We ran HSE06 on SnSbTe₃ [P2₁/m, monoclinic] and found that its computed energy gap is 0.0 eV.

When GdTaO3 [P21] is calculated with HSE06, the computed energy gap is 2.4 eV.

As measured, AsS (P21/c) has a band gap of 2.4 eV (single crystal, photoconductivity threshold). When AsS [Pbcn, orthorhombic] is calculated with HSE06, the computed energy gap is 1.2 eV.

We ran r2SCAN+rVV10 on PbLu₃Bi₈Sc₄Te₂₄ [R3m, rhombohedral] and found that its computed energy gap is 0.0 eV.

When NaAgF₆ [R3̄, rhombohedral] is calculated with HSE06, the computed energy gap is 3.7 eV.

When FrOCN [Ima2, orthorhombic] is calculated with HSE06, the computed energy gap is 5.5 eV.

We ran HSE06 on Rb₃LaPu₂Te₆ [C2/m, monoclinic] and found that its computed energy gap is 2.2 eV.

We ran HSE06 on BaCoP [P2₁/c, monoclinic] and found that its computed energy gap is 0.0 eV.

When FrPH₄ [Cmcm, orthorhombic] is calculated with HSE06, the computed energy gap is 3.2 eV.

We ran HSE06 on Ba₆PSe₂Br₃ [C2/m, monoclinic] and found that its computed energy gap is 0.0 eV.

When ZnY₂Sc [P4/mmm, tetragonal] is calculated with r2SCAN, the computed energy gap is 0.0 eV.

We ran r2SCAN+rVV10 on Mg₂In₃Bi₄ [C2/m, monoclinic] and found that its computed energy gap is 0.0 eV.

We ran r2SCAN+D4 on Cd(NH₂)I [Pmma, orthorhombic] and found that its computed energy gap is 2.8 eV.

Experiment gives SrNb2O6 (P21/c) a band gap of 4.18 eV (powder, UV-vis diffuse reflectance absorption edge). We ran HSEsol on SrNb2O6 [Pbcn] and found that its computed energy gap is 5.4 eV.

We ran r2SCAN on CaLa2RhO6 [R-3] and found that its computed energy gap is 0.0 eV.

In experiments on unstrained BeO (wurtzite, P63mc), the band gap is 10.6 eV. When β-BeO ((110) plane strained biaxially by -2%) is calculated with evGW@r2SCAN, the computed energy gap is 11.2 eV.

We ran HSE06 on Bi₂IrS₄Br [C2/m, monoclinic] and found that its computed energy gap is 1.4 eV.

When TlSnBr3 [R-3] is calculated with HSE06, the computed energy gap is 3.1 eV.

We ran r2SCAN on Ba₁₂InSi₅ [Immm, orthorhombic] and found that its computed energy gap is 0.0 eV.

When WCrPt6 [P4/mmm] is calculated with r2SCAN, the computed energy gap is 0.0 eV.

When Ca2Zn3La [P4/mmm] is calculated with r2SCAN+rVV10, the computed energy gap is 0.0 eV.

When PbGa₂O₄ [Ama2, orthorhombic] is calculated with HSE06, the computed energy gap is 4.8 eV.

When Na₂NiVF₇ [Imma, orthorhombic] is calculated with HSE06, the computed energy gap is 3.6 eV.

We ran HSE06 on MgNi2In [P4/mmm] and found that its computed energy gap is 0.0 eV.

Measurements on NiP2 (monoclinic, C2/c) find a band gap of 0.5 eV (polycrystal, thermal gap, extrapolated to 0 K, resistivity versus temperature). We ran HSE06 on cubic NiP₂ and found that its computed energy gap is 0.0 eV.

We ran HSE06 on C₆H₁₀S₂ [P2₁/c, monoclinic] and found that its computed energy gap is 4.5 eV.

We ran TM on Ca3Lu3As2PS3 [Cm] and found that its computed energy gap is 0.4 eV.

When NaHoTe2 [R-3m] is calculated with HSE06 (remark: 4f levels left out), the computed energy gap is 1.8 eV.

When Ra₂Cu₂NpS₅ [C2/m, monoclinic] is calculated with HSE06, the computed energy gap is 1.6 eV.

We ran HSE06 on Zn₄TeS₃ [P4̄3m, cubic] and found that its computed energy gap is 2.3 eV.

We ran HSE06 on ThOs4B4 [P42/n] and found that its computed energy gap is 0.0 eV.

We ran r2SCANh on PdCd₇P₁₆ [P1, triclinic] and found that its computed energy gap is 0.7 eV.